First-principles data

CsTmCdTe3 (Cmcm) by vdW-DF2 → ΔH$_f$ -1.1 eV per atom
ordered In$_{0.375}$Ga$_{0.625}$N (P3m1) by PET-OMat-S (machine-learned potential) → ΔH$_f$ -0.2 eV per atom
SnHgAg$_2$S$_3$Se (Cm) by PBEsol → ΔH$_f$ -0.2 eV per atom
HgCd$_2$Te$_3$ (Cc) by r2SCAN → ΔH$_f$ -0.4 eV per atom
K3RbBeAs2 (R3m) by r²SCAN+D3(BJ)-ATM → ΔH$_f$ -0.6 eV per atom
ordered Cs$_{0.75}$Rb$_{0.25}$Cl (Cmmm) by r²SCAN+rVV10 → ΔH$_f$ -2.3 eV per atom
RuKF$_6$ (P312) by SevenNet-0 (machine-learned potential) → ΔH$_f$ -2.1 eV per atom
Mn$_2$LaGeSi (I4mm) by r2SCAN → ΔH$_f$ -0.6 eV per atom
NiTa$_4$ (I4/m) by SevenNet-0 (machine-learned potential) (remark: doubtful: it relaxed to a cell whose proportions differ from the given one's by over 8%) → ΔH$_f$ -0.1 eV per atom
C$_{16}$H$_{10}$O$_4$ (P-1) by r²SCAN+rVV10 → ΔH$_f$ -0.2 eV per atom
SnIn$_4$AlMn$_6$Zr (P-6m2) by r2SCAN → ΔH$_f$ -0.1 eV per atom
PdCoMn$_4$V$_6$ (I4/mmm) by rMS-RPBEl (remark: doubtful: it includes the strain energy of another functional's geometry) → ΔH$_f$ -0.2 eV per atom
C$_{18}$H$_{16}$N$_2$O$_2$ (Pnc2) by r²SCAN+rVV10 → ΔH$_f$ -0.1 eV per atom
CaAlO$_4$B (Ccc2) by r2SCAN → ΔH$_f$ -3.1 eV per atom
Sn$_2$Zn$_2$Ca (P4/nmm) by r2SCAN → ΔH$_f$ -0.3 eV per atom
W2TiMoSe8 (Pmm2, orthorhombic) by HSE06 (remark: doubtful: it includes the strain energy of another functional's geometry) → ΔH$_f$ -0.7 eV per atom
YCoSbO6 (P-1) by r²SCAN+U+rVV10 → ΔH$_f$ -2.0 eV per atom
PdAu3Cu4Sn4 (I4mm) by OFR2 (remark: doubtful: it includes the strain energy of another functional's geometry) → ΔH$_f$ -0.1 eV per atom
Mo$_4$WS$_5$Se$_5$ (Cm), 2D sheet, 1-layer by SevenNet-0+D3(BJ) (machine-learned potential) → ΔH$_f$ -0.8 eV per atom
Sc$_3$Se$_2$S (Immm) by PBEsol → ΔH$_f$ -1.8 eV per atom
GaRh$_5$Mg$_2$P$_2$ (P4/mbm) by r2SCAN → ΔH$_f$ -0.8 eV per atom
Al$_2$CaSi$_2$O$_8$ (P-3) by AM05 → ΔH$_f$ -2.9 eV per atom; vs experimental value: Al2CaSi2O8 (P-1): formation enthalpy -4227.9 kJ/mol (298 K)
Al$_2$Zr (P6$_2$22) by MS-B86bl → ΔH$_f$ -0.1 eV per atom; vs experimental value: Al2Zr (P63/mmc): formation enthalpy -40.8 kcal/mol (298 K)
Pt$_2$La$_5$ (C2/c) by WC (remark: doubtful: it includes the strain energy of another functional's geometry) → ΔH$_f$ -0.7 eV per atom
Am$_6$CrSi$_2$S$_{14}$ (P3) by r2SCAN → ΔH$_f$ -1.6 eV per atom
MoLiCs$_2$F$_6$ (Fm-3m) by r²SCAN+U → ΔH$_f$ -3.0 eV per atom
Ni$_2$Sr$_2$As$_2$N (C2/m) by r2SCAN → ΔH$_f$ -0.8 eV per atom
YbFe6Ge6 (P6/mmm) by r2SCAN → ΔH$_f$ -0.2 eV per atom
CrVP (P-62m) by r2SCAN → ΔH$_f$ -0.6 eV per atom
δ-Ni$_3$Nb by PBEsol → ΔH$_f$ -0.3 eV per atom; vs experimental value: formation enthalpy -130 kJ/mol, or -0.33 eV per atom (by calorimetry)
AuLa$_4$SeS$_2$ (P2/m) by r²SCAN+rVV10 → ΔH$_f$ -2.0 eV per atom
Ba4SeTe3 (Pmmm) by LDA → ΔH$_f$ -1.8 eV per atom